DFT results

1. hexagonal LiBa2CuAs2 in P-6m2, hexagonal: r2SCAN+rVV10 shifted to the HSE06 gap refractive index n (λ → ∞) 3.12, ε∞ 9.72, optical constant n at 589 nm 4.17, long-wavelength birefringence 0.226, 589 nm birefringence 0.538, E_onset (direct absorption, α = 1/μm) 1.36 eV
2. tetragonal BiOBr in P4/nmm, tetragonal: r2SCAN+rVV10 shifted to the HSE06 gap refractive index perpendicular to the c axis at 589 nm 2.63, nc(589 nm) 2.40 [experiment: BiOBr (layered BiOBr, P4/nmm): refractive index = 2.2 (nanostructure, at 1550 nm, in the basal plane, spectral ellipsometry)]